Computed values

In experiments on SbO2 (Pna21), a = 5.436, b = 4.81, c = 11.76 Å (diffraction, on the paper's own axes).
Q: What does PBE0 give for SbO2 (space group Pna21)?
A: The cell parameter a is 5.456 Å, the unit-cell edge length b is 4.837 Å and the unit-cell parameter c is 11.828 Å.